r²SCAN predicts that AuCu3-type ThSn3 (space group Pm-3m) has a mean Bader charge (Th) of 1.54 e and a mean Bader charge (Sn) of -0.51 e.

r2SCAN+rVV10 predicts that monoclinic Y₂SrTe₄ (space group P2/m) has an energy above hull of 17 meV/atom, a cohesive energy of 4.72 eV/atom, a density of 5.06 g/cm³ and a formation energy with spin-orbit coupling of -1.763 eV/atom.

HSE gives trigonal CrAlF₆ (space group P3̄1c) a calculated band gap of 5.93 eV.

r²SCAN gives AgCuSb2Se4 (space group P21/c) a density of 5.91 g/cm³, an energy above competing phases of 15 meV/atom and a cohesive energy of 2.98 eV/atom.

Experimentally, CuAsS (Pnma) has a formation enthalpy of -64.3 kJ/mol (at 298 K, by electromotive force measurements). the RPA on formation and cohesion (on r2SCAN's orbitals) gives lautite (CuAsS) a cohesive energy by the RPA of 3.17 eV per atom and a formation energy by the RPA of -0.24 eV per atom.

r2SCAN+rVV10 predicts that monoclinic ordered Zr₀.₅Ti₀.₅Te₂ (space group P2/m) has a mean interband ε2 from 800 to 2500 nm of 19.

rSCAN predicts that GaB3As3Sb (space group Cm) has a calculated band gap of 0.00 eV.

r²SCAN gives tetragonal Co₃Y₅ (space group I4/mcm) a nearest neighbours (Co–Co) of 2.17 Å and a nearest neighbours (Y–Co) of 2.90 Å.